1. H8IrO8Sr2 (P2_1/c, No. 14): r2SCAN net spin moment 0.05 μB/atom
2. BrF2Fr3 (Immm, No. 71): r2SCAN+rVV10 average partial charge on francium by Bader partitioning 0.88 e, average partial charge on bromine by Bader partitioning -0.84 e, average partial charge on fluorine by Bader partitioning -0.90 e
3. La2MoO6 (I-42m, No. 121), electrons in the conduction band: HSE06+SOC thermopower at 900 K for a doping level of 1e+18 cm⁻³ -842 uV/K, thermopower at 900 K for a doping level of 1e+19 cm⁻³ -643 uV/K, thermopower at 900 K for a doping level of 1e+20 cm⁻³ -445 uV/K, thermopower at 900 K for a doping level of 1e+21 cm⁻³ -245 uV/K
4. As4In2MgSn (I-42m, No. 121), electrons in the conduction band: r2SCAN+SOC (remark: The undoped crystal's own electrons and holes change the coefficient by 10 μV/K or more up to 10¹⁸ per cm³ at 900 K, and the second set's often at heavier doping and lower temperature too. Those values hang on the gap, and on giving electrons and holes the same relaxation time. r2SCAN usually makes a gap too narrow. HSE06 gives these bands a gap of 0.85 eV) thermopower at 600 K for a doping level of 1e+18 cm⁻³ -229 uV/K, thermopower at 600 K for a doping level of 1e+19 cm⁻³ -90 uV/K
5. Al4SiSr2Zn3 (P-4m2, No. 115), neutral Si self-interstitial, supercell size: 30 atoms: r2SCAN-L D(E) averaged from about 0.4 eV below to about 0.4 eV above EF 0.319 states/eV per atom
6. MgNiPdSn (F-43m, No. 216): r2SCAN first-neighbor distance r(Mg–Pd) 2.73 Å, first-neighbor distance r(Ni–Sn) 2.73 Å
7. zinc selenide–Ga0.5625Al0.4375As heterointerface, pseudomorphic on GaAs(110): HSE06+SOC (remark: this method failed a lab check: barrier for electrons) band offset CBM(Al0.4375Ga0.5625As) − CBM(ZnSe) 0.381 eV
8. BeCd2HgMg2Se6 (Pm, No. 6): r2SCAN d_avg (Se site to first-shell neighbours) 2.561 Å
9. AuLiP2 (Cc, No. 9): HSE06 computed minimum direct energy gap 0.99 eV, computed band-gap energy (incl. SOC) 0.66 eV, computed minimum vertical band gap in the presence of SOC 1.03 eV
10. GeN4Y2Zn (I-4, No. 82): PET-OMAD-S (machine-learned potential) enthalpy of formation -0.87 eV per atom
11. Cmcm Ta3N5(110) on Pmc21 AlGaN2(100) [wurtzite (11-20)]: r2SCAN+rVV10 work of separation 2.01 J m⁻², shortest nearest-neighbour distance across the interface 1.86 Å, interfacial dipole shift -0.268 eV
12. 1T-NbTe2, -1% strain applied along the [1-100] axis: r2SCAN+D3(BJ) frequency of the lowest Γ-point optical mode (negative values denote imaginary frequencies) 112.3 1/cm
13. AgCuSc (P4/mmm, No. 123): r2SCAN L* 76, redness (a*) -8, b* value 2, chroma (C*ab) 8
14. NiZrB metallic glass (atomic ratio Ni:Zr:B = 61:27:12): r2SCAN (remark: a learned potential made the glass) gravimetric density 7.862 g cm⁻³, formation energy -0.344 eV per atom
15. Er3Ge3Rh2 (Cmcm, No. 63), (010) slab: RPBE non-dissociative N2 adsorption energy with the RPBE functional -0.30 eV
16. P2Sc6Se3Sn (C2/m, No. 12): r2SCAN free-carrier plasma frequency 3.30 eV, root-mean-square Fermi velocity 4.72 ×10⁵ m/s, ρ0 × λ 23.0 ×10⁻¹⁶ Ω m², lowest free-carrier plasma energy 2.59 eV, plasma frequency along the direction where it is highest 3.64 eV, resistivity × MFP along the best axis 18.7 ×10⁻¹⁶ Ω m²
17. 1L-WSSe (Se side down) in contact with zirconium nitride (100): r2SCAN+rVV10 unrelaxed W_sep 0.875 J m⁻², interlayer distance 3.05 Å, WF of the contact 2.16 eV, vacuum level change (sheet-covered minus bare surface) 2.16 eV
18. CrVO4-type GaO4P: r2SCAN+U V/N 10.3 Å3/atom [expt.: GaO4P (P3121): volume = 12.74 Å³/atom (293 K, diffraction)]
19. In2NbTi5 (I4/mmm, No. 139): r2SCAN computed energy gap 0.00 eV
20. Na3Ba3PBi2 (P31m), neutral P interstitial, 27-atom cell, from the pure elements: SOGGA11 (remark: doubtful: it includes the strain energy of another functional's geometry) E_f 0.72 eV
21. amorphous Ge39Se50S11: r2SCAN+rVV10 (remark: a learned potential made the glass) gravimetric density 4.212 g cm⁻³, Young's modulus E 22.414 GPa, mean coordination 2.747, bond length (mean) 2.376 Å, formation energy -0.201 eV per atom
22. Sc2CuAs (P21/m): r2SCAN (remark: metallic, and in good metals electrons carry most of the heat) bulk modulus divided by modulus of rigidity 1.73, longitudinal wave velocity 5.82 km/s, speed of sound (transverse waves) 3.32 km/s, average elastic wave velocity vm 3.69 km/s, Debye temperature θD 417 K, minimum lattice thermal conductivity κ_min 1.0 W m⁻¹ K⁻¹
23. La3MgY2 (P4/mmm, No. 123): r2SCAN enthalpy of formation -0.01 eV per atom
24. AgCs2CuF6 (I4/mmm, No. 139): r2SCAN+U distance to the convex hull 9 meV/atom, volumetric mass density 5.50 g cm⁻³
25. film of yttrium oxide (110) on Sr3BiN(110): r2SCAN+rVV10 work of separation 0.92 J m⁻², shortest nearest-neighbour distance across the interface 2.39 Å, interfacial dipole shift -0.35 eV
26. NiPd6Ga2 (Fmmm): r2SCAN first-neighbor distance r(Pd–Ga) 2.52 Å, first-neighbor distance r(Ni–Pd) 2.59 Å
27. hafnium nitride (100) on a beryllium oxide (11-20) substrate: r2SCAN+rVV10 with HSE06 band edges (remark: this method failed a lab check: a barrier's change between two metals on one substrate) electron Schottky barrier 4.19 eV, hole Schottky barrier 5.40 eV
28. HfO5Te (C2/c, No. 15): r2SCAN effective mass of electrons 0.57 m0
29. CaAl2S4 (I422): PET-MAD-S 1.6 (machine-learned potential) frequency of the lowest Γ-point optical mode (negative values denote imaginary frequencies) 77.38 1/cm, mean κ_lat (T = 300 K) 2.750 W m⁻¹ K⁻¹, phonon thermal conductivity κph in the plane normal to c at 300 K 1.195 W m⁻¹ K⁻¹, lattice thermal conductivity parallel to c (300 K) 5.860 W m⁻¹ K⁻¹, directionally averaged lattice thermal conductivity at 300 K without isotope scattering 2.769 W m⁻¹ K⁻¹
30. F6PdTi (R-3, No. 148): r2SCAN stiffness matrix element C15 -10.8 GPa
31. Cu3La2Si5 (Ibam, No. 72): r2SCAN unscreened Drude plasma energy 4.05 eV, unscreened plasma energy (minimum over polarisation directions) 2.70 eV, energy of the lowest plasmon mode 15.21 eV, plasmonic FOM (−Re ε/Im ε) at 633 nm 0.02, solar absorptance of an opaque sample 40 %, visible transmittance T_vis at a film thickness of 10 nm 19 %
32. Al2ScY2 (Immm, No. 71): r2SCAN interband part of Im ε(ω) at a photon energy of 3 eV 8.3, interband part of Im ε(ω) at a photon energy of 5 eV 6.3